DFT results

## fresnoite-type VBa2Si2O8
r²SCAN+U results
remark: the magnetic order is undecided
largest local moment: 0.72 μB
μ_0M_s: 0.00 T
E(lowest non-FM order) − E(FM): 0.0 meV per magnetic atom

## Mg4TaNb3N8 (R-3m)
r2SCAN meta-GGA results
mean Bader charge on magnesium atoms: 1.73 e
mean Bader charge on tantalum atoms: 2.33 e
mean Bader charge on niobium atoms: 2.09 e
mean Bader charge on nitrogen atoms: -1.94 e

## sulvanite-type VCu3Te4, temperature: 600, carriers: electrons, doping: 19
strained cells' stresses (r²SCAN+rVV10) results
AMSET input longitudinal modulus: 65 GPa

## C15 Pt2Pr
optB88-vdW results
unit-cell parameter a: 7.837 Å
measured: a = 7.711 Å (MgCu2 type)

## rhombohedral Ba3As2O8 (R-3m, no. 166)
r2SCAN meta-GGA results
atomic volume: 15.8 Å³/atom
measured: volume = 15.63 Å³/atom (diffraction)

## monoclinic HfAl5N6 (C2/m, no. 12)
PET-OMat-S (machine-learned potential) results
atomic volume: 9.2 Å³/atom

## EuAg3P2S8 (C2/c)
r2SCAN meta-GGA results
formation energy: -0.61 eV/atom

## rhombohedral SnHgRb2Br6 (R-3, no. 148)
r²SCAN+rVV10 results
valence-band hole effective mass within the ab plane: 0.56 m_0
c-axis hole mass m_h,c: 0.57 m_0

## monoclinic SnCaBa2Se3S (Pm, no. 6)
DFT (PBEsol) results
remark: without LO-TO splitting
highest phonon wavenumber at q = 0 (without LO–TO splitting): 193 cm-1

## tetragonal Ga2ZnRuLa (P4/mmm, no. 123)
r2SCAN meta-GGA results
compression modulus: 98 GPa

## monoclinic C12H6F6N2O (C2/c, no. 15)
r²SCAN+rVV10 results
E_hull: 268 meV atom⁻¹
cohesion energy: 5.18 eV/atom
crystal density: 1.81 g/cm³

## PbAs2O6 (P-31m)
r²SCAN+rVV10 results
atomic volume: 12.6 Å³/atom

## orthorhombic GaPbRbSe3 (Cmcm, no. 63)
r²SCAN+rVV10 results
average Bader volume of Rb: 29.3 Å³
average Bader volume of Pb: 25.2 Å³
average Bader volume of Ga: 14.9 Å³
average Bader volume of Se: 38.4 Å³

## monoclinic Tl5NaCl6 (C2/m, no. 12)
HSE06 hybrid DFT results
calculated direct band gap: 3.35 eV
calculated E_gap with SO coupling: 3.12 eV
calculated SOC-corrected minimum direct gap: 3.14 eV

## orthorhombic PaSr2LiS5 (Cmc2_1, no. 36)
r²SCAN+rVV10 results
number of electrons in occupied 6d states per Pa atom: 2.8
number of electrons in occupied 5f states per Pa atom: 1.7
centroid of the occupied Pa 5f PDOS (E_VBM = 0): -1.43 eV
number of electrons in occupied 3p states per S atom: 4.9
centroid of the occupied S 3p PDOS (E_VBM = 0): -1.71 eV

## tetragonal AuPtPdZr (I-4m2, no. 119)
r2SCAN meta-GGA results
zz component of the Zr electric-field-gradient tensor in its principal axis system: -2.44 ×10²¹ V/m²
EFG asymmetry (Zr): 0.00
absolute value of the nuclear quadrupole coupling constant of zirconium: 10.4 MHz
maximum zirconium nuclear quadrupole resonance (NQR) frequency: 3.11 MHz
zz component of the Pd electric-field-gradient tensor in its principal axis system: 2.01 ×10²¹ V/m²
EFG asymmetry (Pd): 0.00

## monoclinic InIBr (C2, no. 5)
r²SCAN+rVV10 results
formation energy: -0.71 eV/atom

## hexagonal HfSe (P-6m2, no. 187)
r2SCAN meta-GGA results
C_abs/V of a small sphere in water (400–700 nm): 12 μm²/μm³
C_abs/V of a small sphere in water (700–1350 nm): 3.2 μm²/μm³

## MoPt12In3 (P4/mmm)
r2SCAN meta-GGA results
remark: metallic, and in good metals electrons carry most of the heat
ratio of bulk modulus to shear modulus: 2.96
longitudinal sound velocity: 4.29 km/s
transverse elastic wave velocity v_t: 2.07 km/s
average sound velocity: 2.33 km/s
characteristic Debye temperature Θ: 275 K
κ_ph,min: 0.74 W m⁻¹ K⁻¹

## monoclinic CuPO4 (C2/c, no. 15)
r2SCAN meta-GGA results
CBM effective mass: 4.20 m_0

## monoclinic Mo2S3Te (P2/m, no. 10), 2D sheet, 1L
rVV10 results
cleavage energy: 0.46 J/m^2

## orthorhombic NiCr4 (001) (Fmmm, no. 69), film 9.9 angstroms in thickness
r2SCAN meta-GGA results
average DOS within approximately ±0.2 eV of the Fermi level: 1.070 states/eV per atom

## orthorhombic Ni5Nb (Cmmm, no. 65)
HSE03 results
calculated electronic band gap: 0.00 eV

## tetragonal Bi2ZnLa (I4/mmm, no. 139)
r²SCAN+rVV10 results
DOS(E_F): 0.40 per eV per atom